Simulation summary

| crystal | symmetry | functional | calculated VBM–CBM gap [eV] | experiment |
|---|---|---|---|---|
| S4SnTe | P2/m, No. 10 | LDA (VWN) | 0.58 | - |
| BrCu | Pnma, No. 62 | HSE06+D3 | 2.37 | BrCu (F-43m): optical gap = 2.96 eV (Z1) |